Calculated properties

AcPuPO<sub>2</sub> (space group Cmcm)
functional: DFT (r2SCAN)
m<sub>e</sub>* along a: 0.21 m₀
effective electron mass in the c direction: 1.2 m₀

Fr3TeF8 (space group I-42m)
functional: DFT (r2SCAN)
mean Bader effective charge Q<sub>B</sub> of Fr: 0.94 e
mean Bader effective charge Q<sub>B</sub> of Te: 3.15 e
mean Bader effective charge Q<sub>B</sub> of F: -0.75 e

Ta<sub>3</sub>RuVN<sub>5</sub> (space group P3m1)
functional: DFT (PBEsol)
remark: without LO-TO splitting
maximum zone-center phonon frequency (no LO-TO splitting): 637 1/cm

(001) ZnH<sub>2</sub>Se<sub>2</sub>O<sub>8</sub> surface (space group P2<sub>1</sub>/c), O-terminated, with H, O (out of SeO), Se (out of SeO), O and O beneath, from the bulk band edges
functional: DFT (r2SCAN)
surface electron affinity: 4.79 eV

Ba<sub>2</sub>Hf<sub>2</sub>Ge<sub>3</sub>O<sub>12</sub> (space group I4<sub>1</sub>/acd)
functional: DFT (r2SCAN)
compression modulus: 123 GPa

VW (space group Cmmm)
functional: optB86b-vdW
electronic density of states near the Fermi level (within about 0.4 eV): 0.941 states/eV per atom

ScMnZn<sub>11</sub> (space group C2/m)
functional: DFT (r2SCAN)
electron occupation of the 3d subshell per scandium atom: 2.3
E<sub>F</sub>-referenced center of mass of the occupied Sc 3d partial DOS: -1.60 eV
electron occupation of the 3d subshell per manganese atom: 5.8
E<sub>F</sub>-referenced center of mass of the occupied Mn 3d partial DOS: -3.06 eV
electron occupation of the 3d subshell per zinc atom: 10
E<sub>F</sub>-referenced center of mass of the occupied Zn 3d partial DOS: -7.80 eV

Mg<sub>4</sub>In<sub>5</sub>Sn<sub>2</sub> (space group P2/m)
functional: DFT (r2SCAN)
DOS(E<sub>F</sub>): 0.37 per eV per atom

Cu<sub>2</sub>BeSiSe<sub>4</sub> (space group I-42m), free carriers (electrons)
functional: HSE06+SOC
thermoelectric power (TEP) at 900 K with doping of 1e+18 per cubic centimetre: -613 μV/K
thermoelectric power (TEP) at 900 K with doping of 1e+19 per cubic centimetre: -416 μV/K
thermoelectric power (TEP) at 900 K with doping of 1e+20 per cubic centimetre: -231 μV/K
thermoelectric power (TEP) at 900 K with doping of 1e+21 per cubic centimetre: -115 μV/K

CaTi<sub>4</sub>S<sub>8</sub> (space group C2/m)
functional: hybrid DFT (HSE06)
computed E<sub>gap</sub>: 0.00 eV

CsAgZrSe<sub>2</sub>S (space group P2<sub>1</sub>/m)
functional: r²SCAN+SOC
valence-band spin splitting: 0.00 meV
linear-in-k valence-band spin-splitting parameter: 0.00 eV Å
spin-splitting energy ΔE (CB): 0.00 meV
SOC-induced spin-splitting parameter α (conduction band): 0.00 eV Å

BaCaCrF<sub>7</sub> (space group P2<sub>1</sub>/c)
functional: r²SCAN+U
μ_0M_s: 0.25 T

Rh7Zn5B3 (space group Pmma)
functional: DFT (PBEsol)
electron–phonon mass-enhancement parameter λ: 0.21
Σλ_ν/λ for the three lowest phonon branches (ν = 1–3): 10 %
superconducting transition temperature: 0.00 K
anisotropic T<sub>c</sub>: 0.00 K
Sommerfeld constant γ including the electron-phonon factor (1 + λ): 13 mJ/(K² mol of formula units)
density of states at the Fermi level for both spins: 0.30 per eV per atom

(001) PbAs<sub>2</sub>Te<sub>4</sub> surface (space group C2/m)
functional: r²SCAN+rVV10
surface energy: 0.23 J m⁻²

Ba2Pd6AlSn (space group C2/m)
functional: DFT (r2SCAN)
mean Bader effective charge Q<sub>B</sub> of Ba: 1.33 e
mean Bader effective charge Q<sub>B</sub> of Pd: -0.77 e
mean Bader effective charge Q<sub>B</sub> of Al: 1.69 e
mean Bader effective charge Q<sub>B</sub> of Sn: 0.29 e

Eu<sub>2</sub>SAt<sub>2</sub> (space group R-3m)
functional: r²SCAN+rVV10
computed E<sub>g</sub>^SOC: 0.00 eV

Ti<sub>3</sub>Ag<sub>3</sub>Pt<sub>2</sub> (space group R-3m), periodic 1/1 multilayer
functional: MS2
electronic density of states near the Fermi level (within about 0.4 eV): 1.024 states/eV per atom

ZnAl<sub>2</sub>O<sub>4</sub> spinel (space group Fd-3m), Ru<sub>Al</sub> defect, 1 in every 8 substituted
functional: hybrid DFT (HSE06)
cell parameter a: 8.141 Å
average bond length at the dopant site (6 nearest neighbors): 2.041 Å
relative change in volume per atom: 2.241 %

YPt<sub>2</sub>/ZnTe(110) interface
functional: r²SCAN with HSE06 band edges
remark: this method failed its lab check
n-SBH: 1.09 eV
p-SBH: 0.87 eV

TmBi (space group Fm-3m)
functional: r²SCAN+rVV10
maximum phonon frequency: 137 1/cm
centroid of the phonon DOS: 91 1/cm
Debye temperature from the mean phonon frequency: 175 K
maximum phonon gap width Δω<sub>max</sub>: 0 1/cm
vibrational zero-point energy: 16.9 meV per atom
isochoric specific heat capacity (298 K): 0.130 J/(g K)

a-B<sub>2</sub>O<sub>3</sub>-P<sub>2</sub>O<sub>5</sub>-Al<sub>2</sub>O<sub>3</sub>-Li<sub>2</sub>O (22 mol% P<sub>2</sub>O<sub>5</sub>, 18 mol% Al<sub>2</sub>O<sub>3</sub> and 8 mol% Li<sub>2</sub>O, balance B<sub>2</sub>O<sub>3</sub>)
functional: r²SCAN+rVV10
remark: a learned potential made the glass
density (d): 2.207 g cm⁻³
modulus of elasticity in tension: 42.522 GPa
mean coordination of the cations: 3.561
average nearest-neighbor bond length: 1.557 Å
formation energy per atom: -2.604 eV atom⁻¹

Sr<sub>6</sub>Y<sub>2</sub>Al<sub>4</sub>O<sub>15</sub> (space group C2)
functional: DFT (r2SCAN)
remark: signs depend on the cell's orientation
r<sub>22</sub>^ion: 1.73 pm/V
r<sub>41</sub>^ion: 0.44 pm/V
r<sub>32</sub>^ion: -0.35 pm/V
r<sub>61</sub>^ion: -0.39 pm/V
r<sub>12</sub>^ion: 0.31 pm/V
r<sub>52</sub>^ion: -0.16 pm/V

Ti<sub>3</sub>CS (space group Cmcm)
functional: DFT (r2SCAN)
Re(ε) at 633 nm: -1.4
imaginary relative permittivity (2nk) at 633 nm: 21

C<sub>16</sub>H<sub>2</sub>Br<sub>2</sub>F<sub>10</sub>N<sub>4</sub> (space group P-1), at 4 GPa
functional: rVV10
mean atomic volume: 10.4 Å³ per atom
measured: C16H2Br2F10N4 (P-1) at ambient pressure: volume 12.45 Å³/atom (100 K, diffraction)